Calculated properties

According to PBEsol, CV2 (P-3m1, no. 164) (strained +3.6% in shear between [0001] and [1-100]) (remark: without LO-TO splitting) has an ω_max(Γ) of 711 cm^-1.
At the MACE-MPA-0 (machine-learned potential) level, C3Ti2W2 (R3m, no. 160) (remark: without LO-TO splitting) shows an ω_max(Γ) of 625 cm^-1.
In experiments on SiO2 (rutile (stishovite), P42/mnm), the highest zone-centre phonon is 967 cm⁻¹ (Raman scattering). According to PBEsol, silica (Cc, no. 9) (remark: without LO-TO splitting) has an ω_max(Γ) of 1224 cm^-1.
At the r²SCAN level, Be4HgSe4Te (Imm2, no. 44) (remark: without LO-TO splitting) shows an ω_max(Γ) of 561 cm^-1.
At the r²SCAN level, chalcopyrite AgAlS2 (I-42d) (+2% uniaxial strain along [001]) (remark: without LO-TO splitting) shows an ω_max(Γ) of 439 cm^-1.
According to PET-OMat-S (machine-learned potential), D019 Co3W (P63/mmc, no. 194) (remark: without LO-TO splitting) has an ω_max(Γ) of 298 cm^-1.
At the r²SCAN level, BCaIrO5 (P-1, no. 2) (remark: has imaginary modes; without LO-TO splitting) shows an ω_max(Γ) of 935 cm^-1.
According to PBEsol, CaClNSr (R3m, no. 160) (remark: without LO-TO splitting) has an ω_max(Γ) of 411 cm^-1.
According to PBEsol, SnTiSi2O7 (C2) (on the lattice of SnZrSi2O7) (remark: without LO-TO splitting) has an ω_max(Γ) of 927 cm^-1.
At the LDA level, L12 trinickel aluminide (remark: without LO-TO splitting) shows an ω_max(Γ) of 354 cm^-1.
Experimentally, Fe2O3 (R-3c) has a highest zone-centre phonon of 610 cm⁻¹ (corundum-type alpha, powder, Raman spectroscopy). According to r²SCAN+U, hematite (iron(III) oxide) (remark: without LO-TO splitting) has an ω_max(Γ) of 661 cm^-1.
At the PBEsol level, NNbO2Sr (Ima2, no. 46) (remark: without LO-TO splitting) shows an ω_max(Γ) of 947 cm^-1.
According to r²SCAN+rVV10, As2Ba4Te (I41/amd, no. 141) (remark: has imaginary modes; without LO-TO splitting) has an ω_max(Γ) of 162 cm^-1.
According to r²SCAN, Ca8H2OSb4 (I4/mmm, no. 139) (remark: has imaginary modes; without LO-TO splitting) has an ω_max(Γ) of 1043 cm^-1.
At the PBEsol level, Mg2SnTe3 (Immm, no. 71) (remark: without LO-TO splitting) shows an ω_max(Γ) of 207 cm^-1.
At the vdW-DF2 level, Co2NiW (I4/mmm, no. 139) (remark: without LO-TO splitting) shows an ω_max(Γ) of 223 cm^-1.
When Mg2SiO4 (spinel, Fd-3m) is measured, the highest zone-centre phonon is 837 cm⁻¹ (powder, micro-Raman). At the r²SCAN level, magnesium orthosilicate (P-3m1, no. 164) (remark: without LO-TO splitting) shows an ω_max(Γ) of 982 cm^-1.
At the MACE-MPA-0 (machine-learned potential) level, C3NSc5 (P63mc, no. 186) (remark: without LO-TO splitting) shows an ω_max(Γ) of 575 cm^-1.
At the r²SCAN level, Ag2GeSe2Te2Zn (P1, no. 1) (remark: without LO-TO splitting) shows an ω_max(Γ) of 248 cm^-1.
According to r²SCAN, AlVO4 (P2/c) (remark: without LO-TO splitting) has an ω_max(Γ) of 857 cm^-1.
According to r²SCAN, Ta5Ru (Cmmm) (+3% uniaxial strain along [100]) (remark: without LO-TO splitting) has an ω_max(Γ) of 198 cm^-1.
At the SevenNet-l3i5 (machine-learned potential) level, AgAl3As2Se2 (P-4m2) (remark: without LO-TO splitting) shows an ω_max(Γ) of 374 cm^-1.
According to r²SCAN+rVV10, C2H5CdN3O5S (P-1, no. 2) (remark: without LO-TO splitting) has an ω_max(Γ) of 3490 cm^-1.
At the vdW-DF-cx level, AlCaF6 (Fm-3m, no. 225) (+0.75% [111] uniaxial strain) (remark: without LO-TO splitting) shows an ω_max(Γ) of 586 cm^-1.
At the r²SCAN+rVV10 level, C16H6O8Pb2 (C2/m, no. 12) (remark: without LO-TO splitting) shows an ω_max(Γ) of 3220 cm^-1.
According to r²SCAN, KGdW2O8 (C2/c) (remark: without LO-TO splitting) has an ω_max(Γ) of 939 cm^-1.
At the optB88-vdW level, zinc silicon nitride (R3m, no. 160) (remark: without LO-TO splitting) shows an ω_max(Γ) of 976 cm^-1.
At the r²SCAN level, HfZrNb2V4Ge4 (I4mm) (remark: without LO-TO splitting) shows an ω_max(Γ) of 327 cm^-1.
At the SevenNet-0 (machine-learned potential) level, O6TiY2Zn (R-3, no. 148) (remark: without LO-TO splitting) shows an ω_max(Γ) of 688 cm^-1.
According to SevenNet-l3i5 (machine-learned potential), Co3Pt8 (C2/m, no. 12) (remark: without LO-TO splitting) has an ω_max(Γ) of 223 cm^-1.
At the r²SCAN level, Ag3CuSe6Si2 (P1, no. 1) (at a pressure of 0.5 GPa) (remark: without LO-TO splitting) shows an ω_max(Γ) of 456 cm^-1.
At the r²SCAN level, AlF6PdRb (Pnma, no. 62) (remark: without LO-TO splitting) shows an ω_max(Γ) of 674 cm^-1.